Computed values

## La2Mg3Zn3Ge3 in P-62m
DFT-r2SCAN results
450 nm reflectance: 53 %
550 nm reflectance: 60 %
633 nm reflectance: 58 %
650 nm reflectance: 57 %

## Nb2S9 in P-1, temperature: 300 K
r²SCAN+rVV10 results
median group velocity of heat-carrying phonons along the direction of lowest thermal conductivity: 1.3 km s⁻¹
median phonon scattering time for heat-carrying modes in the direction of poorest heat conduction: 20 ps

## BaPt2Si2 in Fddd
DFT-r2SCAN results
imaginary part of the interband dielectric function at 3 eV: 5.3
imaginary part of the interband dielectric function at 5 eV: 6.1

## Sr4LaMn5O13 in Pm
r²SCAN+U and HSE06 results
single-crystal elastic constant C11: 212 GPa
single-crystal elastic constant C12: 88.9 GPa
single-crystal elastic constant C13: 73.8 GPa
single-crystal elastic constant C22: 283 GPa
single-crystal elastic constant C23: 93.9 GPa
single-crystal elastic constant C33: 219 GPa

## B-type yttrium oxide
DFT-r2SCAN results
rate of change of the top mode's frequency with pressure: 4.7 cm-1/GPa
mode gamma of the highest-energy phonon: 1.17
smallest Gruneisen parameter of phonon modes at 50 cm-1 and above: -1.9
bulk modulus B: 152 GPa
lab value: bulk modulus = 155 GPa (powder, pressure-volume equation of state)

## MgCN2 (magnesium cyanamide) in P6_3/mmc, Vac_N
DFT-HSE06 results
donor level (1+/0) above E_v: 4.08 eV
donor level (1+/0) below E_c: 0.89 eV
acceptor level (0/1-) above E_v: 4.34 eV
acceptor level (0/1-) below E_c: 0.63 eV
double acceptor level (1-/2-) above E_v: 4.68 eV
double acceptor level (1-/2-) below E_c: 0.29 eV

## α-tantalum oxyphosphate, p-type carriers
r²SCAN+SOC results
300 K Seebeck coefficient when doped to 1e+18 carriers per cubic centimeter: 738 μV/K
300 K Seebeck coefficient when doped to 1e+19 carriers per cubic centimeter: 539 μV/K
300 K Seebeck coefficient when doped to 1e+20 carriers per cubic centimeter: 342 μV/K
300 K Seebeck coefficient when doped to 1e+21 carriers per cubic centimeter: 155 μV/K

## V3W2Cr4 in P-3m1
DFT-r2SCAN results
⟨V_Bader⟩(V): 10.5 Å³
⟨V_Bader⟩(W): 18.3 Å³
⟨V_Bader⟩(Cr): 12.0 Å³

## La5Rh2Bi in I4/mcm
DFT-r2SCAN results
rhodium site moment: 0.03 μ_B

## Ta7S12 in C2/m
r²SCAN+rVV10 results
theoretical density: 7.78 g/cm3
ΔE vs. competing phases: 17 meV/atom
E_coh per atom: 6.26 eV/atom
electronic density of states at the Fermi level N(E_F): 0.39 per eV per atom

## AlGeO3 in P-31m
DFT-PBEsol results
hole effective mass (harmonic mean over directions): 0.648 mₑ
polycrystalline shear modulus in the Voigt-Reuss-Hill approximation: 71.58 GPa
VRH-averaged elastic modulus E: 182.9 GPa
C11: 312.4 GPa
C12: 86.53 GPa
C13: 66.78 GPa

## Sb4Se3 in R-3m, uniaxial [1-100] strain of +2%
r²SCAN+D3(BJ) results
cell volume per atom: 28.5 Å3/atom

## ordered Ga0.5Al0.5Sb in P2_1/m
DFT-PBEsol results
remark: without LO-TO splitting
highest optical phonon frequency at Γ: 321 1/cm

## La2Ir3Sn in R-3m
DFT-r2SCAN results
color coordinate L*: 78
a*: 3
b* value: 2
C*: 3

## Cs2SnVCl6 in Fm-3m
r²SCAN+U+rVV10 results
E above hull: 33 meV/atom
theoretical density: 3.68 g/cm3
ΔE_f with SOC: -1.781 eV/atom

## RbRuH2Cl8 in P-1
r²SCAN+rVV10 results
Cl 3p orbital occupancy per atom: 5.3
band center ε_3p − E_VBM of occupied Cl states: -1.69 eV